According to SevenNet-0 (machine-learned potential), Ba2ZnH6 (space group P-3m1) has a B_0 of 39 GPa.
At the DFT (r2SCAN) level, BaAu4In2Bi (space group R-3m) shows a B_0 of 63 GPa.
At the DFT (r2SCAN) level, BiRh2Te3 (space group Pc) shows a B_0 of 100 GPa.
According to vdW-DF-cx, hedenbergite (CaFeSi2O6) has a B_0 of 120 GPa. Experiment gives it a bulk modulus of 118 GPa (single crystal, single-crystal X-ray P-V data to 9.97 GPa).
At the DFT (r2SCAN) level, ZrTi3N4 (space group R-3m) shows a B_0 of 282 GPa.
At the MACE-MPA-0 (machine-learned potential) level, BaInO3 (space group Pm-3m) shows a B_0 of 104 GPa.
According to PET-OMat-S (machine-learned potential), Ba2MoWO8 (space group I-4) (1 + 1 superlattice) has a B_0 of 54 GPa.
According to DFT (r2SCAN), Sc2TiZnC (space group P4/mmm) has a B_0 of 116 GPa.
At the PET-MAD-S 1.6 (machine-learned potential) level, KScCdF6 (space group P312) shows a B_0 of 36 GPa.
At the DFT (r2SCAN) level, SrMg2AgAu4 (space group R-3m) shows a B_0 of 62 GPa.
At the DFT (r2SCAN) level, MgFePt6 (space group Fm-3m) shows a B_0 of 230 GPa.
At the r2SCAN+rVV10 level, 1T-HfS2 shows a B_0 of 39 GPa. Measurements on it find a bulk modulus of 31.9 GPa.
At the DFT (r2SCAN) level, LaMo2Ge2C (space group P4/mmm) shows a B_0 of 164 GPa.
According to DFT (r2SCAN), NaO3 (space group Imm2) has a B_0 of 30 GPa.
According to hybrid DFT (HSE06), RbSiH2 (space group C2) has a B_0 of 9 GPa.
At the DFT (r2SCAN) level, Zr4GaSn (space group P4/mcc) shows a B_0 of 110 GPa.